Simulation summary

the Ir-Ga-Sn compound IrGaSn3 (space group C2/m, #12) was studied in r²SCAN, where its volume equals 22 Å³/atom.
Within r2SCAN+D3(BJ), carbon ditelluride (CTe2) (space group P42/mnm, #136) (at a pressure of 8 GPa) is found to have a volume of 23 Å³/atom.
Within GGA-PBEsol, the magnesium beryllium zinc telluride Mg2Be2ZnTe5 (space group R3m, #160) is found to have a volume of 22 Å³/atom.
Ca2Mn2As2N (space group I4/mmm, #139) was studied in r²SCAN, where its volume equals 18 Å³/atom.
Y2SeSF2 (space group P2/c) (2 + 2 superlattice) was studied in HSE, where its volume equals 20 Å³/atom.
Mg3NCl2I (space group Pm, #6) was studied in LDA, where its volume equals 23 Å³/atom.
N2O (space group Pnma) was studied in r2SCAN+rVV10, where its volume equals 14 Å³/atom.
Within r²SCAN, Y4ZnC2Bi (space group P-6m2, #187) is found to have a volume of 22 Å³/atom.
Within r²SCAN, CaMnSi2O6 (space group R-3, #148) is found to have a volume of 13 Å³/atom. In the lab, CaMnSi2O6 (C2/c) shows a volume of 11.65 Å³/atom (diffraction).
Within r2SCAN+rVV10, Be2(PO4)(OH)·2H2O (space group P21/c) is found to have a volume of 9 Å³/atom.
Rb2InP2S7 (space group C2/m, #12) was studied in r2SCAN+rVV10, where its volume equals 27 Å³/atom.
InGa3AsSb3 (space group R3m) (-4.5% biaxial strain in the (0001) plane) was studied in HSE, where its volume equals 27 Å³/atom.
NbSnS2Se2 (space group P-3m1, #164) (+2.4% (0001) biaxial strain) was studied in rVV10, where its volume equals 24 Å³/atom.
half-Heusler TaIrGe was studied in r²SCAN, where its volume equals 18 Å³/atom.
Within r²SCAN, BaCaGeS4 (space group P21/m) is found to have a volume of 26 Å³/atom.
the titanium indium antimonide Ti6InSb (space group Pm-3, #200) was studied in r²SCAN, where its volume equals 18 Å³/atom.